* Ta-W-Cr compound TaW4Cr4 in I4/mmm, #139, under 9 GPa: r2SCAN+rVV10 average DOS within approximately ±0.2 eV of the Fermi level 0.491 states/eV per atom
* EuIn2As2 (europium indium arsenide) in P63/mmc, #194: HSEsol computed energy gap 0.00 eV; vs experiment: EuIn2As2 (P63/mmc): band gap 0.1 eV (doped, infrared interband onset)
* Ca-La-Rh compound Ca3LaRh8 in R3m, #160: r2SCAN interband imaginary permittivity ε″ at 3 eV 13, interband imaginary permittivity ε″ at 5 eV 6.5
* Zr3Se (zirconium selenide) in P42/n, #86, (110)-oriented surface, terminated by Zr over Zr and ZrSe: r2SCAN vacuum work function 3.04 eV
* Ga2Nb3S6 in R32: r2SCAN+rVV10 interband imaginary permittivity ε″ at 0.5 eV 5.8, interband imaginary permittivity ε″ at 0.75 eV 7.1, interband imaginary permittivity ε″ at 1 eV 0.89, interband imaginary permittivity ε″ at 1.25 eV 0.25, interband imaginary permittivity ε″ at 1.5 eV 0.54, interband imaginary permittivity ε″ at 2 eV 6.0
* Ca-Zn-Ga compound CaZn3Ga2 in C2/m, #12: r2SCAN nearest-neighbour spacing d(Ga–Ga) 2.44 Å, shortest Zn–Ga bond length 2.50 Å, shortest Ca–Ga bond length 3.08 Å
* Pt-Au-Al compound Pt6AuAl in P4/mmm, #123: r2SCAN shortest Pt–Al bond length 2.72 Å, nearest-neighbour spacing d(Pt–Pt) 2.72 Å, shortest Pt–Au bond length 2.78 Å
* Pr3UO6Cl3 in P63/m, #176: r2SCAN average volume per atom 16.7 Å3/atom
* Y-Cu-In compound YCuIn in P-62m, #189: r2SCAN yttrium 4d density of states at the Fermi energy per eV per yttrium atom 0.58, copper 3d density of states at the Fermi energy per eV per copper atom 0.060, indium 5s density of states at the Fermi energy per eV per indium atom 0.019, indium 5p density of states at the Fermi energy per eV per indium atom 0.27
* VMoF6 (vanadium molybdenum fluoride) in R-3, #148, (10-10)-oriented surface, 7.4 Å thin film: HSE06 computed energy gap 1.65 eV
* ZnNiO2 (zinc nickel oxide) in Pmmm, #47: HSE06 density ρ 6.875 g/cm3, mean nearest-neighbor separation 2.112 Å, lattice constant a 2.986 Å, unit cell dimension b 2.989 Å, lattice parameter c 4.224 Å, avg. NN distance at the Zn site (6 neighbors) 2.112 Å
* Y6FeTe2 (yttrium iron telluride) in P-62m, #189: r2SCAN+rVV10 ΔHf -0.70 eV/atom
* ScTe (scandium monotelluride) in P-6m2, #187: MACE-MPA-0 (machine-learned potential) average volume per atom 25.3 Å3/atom; vs experiment: ScTe (P63/mmc): volume 24.71 Å³/atom (293 K, diffraction)
* Mg2Pb5S5Se2 in Cm, #8: PBEsol strong-absorption onset (α = 10 μm⁻¹) 1.932 eV, 589 nm reflectivity 45.45 %, RI at 589 nm 4.993, imaginary part of the refractive index at 589 nm 0.836, RI at 193 nm 1.377, imaginary part of the refractive index at 193 nm 1.644
* Mn2PtPd in Pmmm: PET-OMat-S (machine-learned potential) (remark: not the ground state) ΔHf -0.30 eV/atom
* Ti-Sn compound TiSn2 in Fddd, #70: r2SCAN L* value 77, redness (a*) 0.00, yellowness (b*) 4, colour coordinate C* (CIELAB) 4
* Sr3MgPtO6 (strontium magnesium platinum oxide) in R-3c, #167, hole carriers: HSE06 + SOC (remark: The holes are so heavy that they may hop rather than move in bands, which the calculation assumes) S at carrier concentration 1e+18 cm⁻³ and T = 300 K 746 μV/K, S at carrier concentration 1e+19 cm⁻³ and T = 300 K 548 μV/K, S at carrier concentration 1e+20 cm⁻³ and T = 300 K 349 μV/K, S at carrier concentration 1e+21 cm⁻³ and T = 300 K 150 μV/K
* Ca-Pt-Ga compound CaPt2Ga in R-3m, #166: r2SCAN worst-axis ρ0λ 23.6 ×10⁻¹⁶ Ω m²
* TaMoN (tantalum molybdenum nitride) in P4/nmm, #129, antimony incorporated on the tantalum sublattice (Sb_Ta), 1 of 8 replaced: LDA average DOS within approximately ±0.4 eV of the Fermi level 0.293 states/eV per atom
* C2O3F6 in P-1, #2: r2SCAN+rVV10 ΔHf -1.41 eV/atom
* Ag5Hg4P8Cl5 in C2/m, #12: HSE06 computed energy gap 1.96 eV
* TlDyTe2 (thallium dysprosium telluride) in R-3m, #166: r2SCAN+rVV10 shifted to the HSE06 gap (remark: 4f levels left out) computed absorption onset relative to the band gap 1.50 eV, photon energy hν at the 10 per micron onset of direct absorption 2.95 eV, optical absorption coefficient for vertical transitions at a wavelength of 589 nm 0.018 per μm, theoretical maximum power conversion efficiency of a 0.5 μm thick solar cell from direct absorption 4.2 %
* Zr-Mn-Ru compound Zr3MnRu4 in P4/mmm, #123: r2SCAN total magnetic moment per atom 0.00 μB/atom
* ZnGeN2 (zinc germanium nitride) in R3m, #160: RPA@r2SCAN ΔHf -0.11 eV/atom
* Ca3(BO3)As in P63/mmc, #194: r2SCAN shifted to the HSE06 gap refractive index in the long-wavelength limit 2.21, high-frequency dielectric constant 4.91, RI at 589 nm 2.39, long-wavelength refractive-index anisotropy 0.109, birefringence (λ = 589 nm) 0.178, Abbe number 8.2
* InSbS in C2/m, #12, chlorine incorporated on the sulfur sublattice (Cl_S), defect formation energy minimized over growth conditions: r2SCAN+rVV10 with HSE06 band edges (remark: further charges may be stable) E_f(q = +1, EF = E_VBM) 0.08 eV, E_f(q = 0, EF = E_VBM) 1.13 eV, E_f(q = -1, EF = E_VBM) 2.11 eV, E_f(q = -2, EF = E_VBM) 3.65 eV, E_f(q = -3, EF = E_VBM) 5.16 eV
* 9R perovskite barium metasilicate: M05-2X computed smallest valence-to-conduction band gap at the same k-point 9.399 eV
* KYCd2Te4 in P-3m1, (11-22) surface: r2SCAN+rVV10 surface energy per unit area 0.51 J/m²
* Ni2Rh4Sn2B (nickel rhodium tin boride) in I4/mmm, #139: r2SCAN + SOC μ_orb of Ni (spins ∥ c) 0.018 μ_B, μ_orb of Rh (spins ∥ c) 0.004 μ_B, orbital magnetic moment of rhodium with spins along the a axis 0.004 μ_B
* infinite-layer CaCuO2, biaxially strained by +1.6% in the (110) plane: MS2 average volume per atom 12.0 Å3/atom
* andalusite (Al2SiO5): r2SCAN, quasi-harmonic to first order r²SCAN linear thermal expansion coefficient αc at room temperature 0.4 ppm/°C; vs experiment: linear thermal expansion coefficient 2.8 10⁻⁶/K (along c, 300 to 1273 K, powder XRD)
* GeSiS4 in I-4, #82, hydrogen interstitial (H_i), defect formation energy minimized over growth conditions: r2SCAN with HSE06 band edges (remark: further charges may be stable) energy of defect formation with the Fermi level at the gap centre 1.29 eV